Computed values

* (110)-oriented NbTe3I surface (space group C2/c): r2SCAN+rVV10 surface formation energy 0.2 J/m^2
* PtZnCo7 intermetallic (space group Imm2): PBEsol heat of formation 0.0 eV per atom
* strontium trisulfide (SrS3) (space group P-421m), negative charge carriers (e⁻): HSE06 + SOC peak relaxation-time-normalized power factor at 300 K with S at least 100 μV K⁻¹ in absolute value 7.5 ×10¹⁰ W/(m K² s)
* C10H16CdN2O4S4 (space group P-1): r2SCAN+rVV10 V/N 11 A^3/atom; vs measured: volume = 11.50 Å³/atom (294 K, diffraction)
* Ni2Cu (space group I4/mmm): r2SCAN principal component of the electric field gradient at the nickel site 0.59 ×10²¹ V/m², Ni-site field-gradient asymmetry parameter 0.00, Ni quadrupolar coupling constant CQ (absolute value) 2.33 MHz, highest Ni NQR frequency 1.16 MHz, principal component of the electric field gradient at the copper site -0.30 ×10²¹ V/m², Cu-site field-gradient asymmetry parameter 0.00
* tricalcium uranate (Ca3UO6) (space group R-3), negative charge carriers (e⁻): HSE06 + SOC (remark: The electrons are so heavy that they may hop rather than move in bands, which the calculation assumes) Seebeck coefficient at 900 K and a carrier concentration of 1e+18 cm⁻³ -811 μV K⁻¹, Seebeck coefficient at 900 K and a carrier concentration of 1e+19 cm⁻³ -613 μV K⁻¹, Seebeck coefficient at 900 K and a carrier concentration of 1e+20 cm⁻³ -414 μV K⁻¹, Seebeck coefficient at 900 K and a carrier concentration of 1e+21 cm⁻³ -210 μV K⁻¹
* C10H8CdN6Se2 (space group P21/c): r2SCAN+rVV10 pressure coefficient of the band gap dE_g/dP 20.0 meV/GPa, theoretical derivative of the band gap with respect to ln V -0.27 eV, B 13.3 GPa
* RuPS (space group P21/c), valence-band holes: HSE06 + SOC Seebeck coefficient at 900 K and a carrier concentration of 1e+18 cm⁻³ 700 μV K⁻¹, Seebeck coefficient at 900 K and a carrier concentration of 1e+19 cm⁻³ 526 μV K⁻¹, Seebeck coefficient at 900 K and a carrier concentration of 1e+20 cm⁻³ 332 μV K⁻¹, Seebeck coefficient at 900 K and a carrier concentration of 1e+21 cm⁻³ 164 μV K⁻¹
* La2MgIr2 (space group C2/c): r2SCAN second-order elastic constant C46 6.8 GPa
* A15 Zr3Au, (110) plane strained biaxially by -3%, remaining dimensions unchanged: PET-OMat-S (machine-learned potential) elastic strain energy 32.91 meV per atom, mean in-plane normal stress in the tension-positive convention -8.859 GPa
* petedunnite (CaZnSi2O6), O vacancy, Wyckoff site 8f, x = 0.14, y = 0.25, z = 0.68, optimal growth conditions for forming this defect: r2SCAN with HSE06 band edges (remark: further charges may be stable) energy of defect formation with the Fermi level at the gap centre 1.53 eV
* MnNiRh2 (space group P4/mmm): r2SCAN N(EF) 0.90 per eV per atom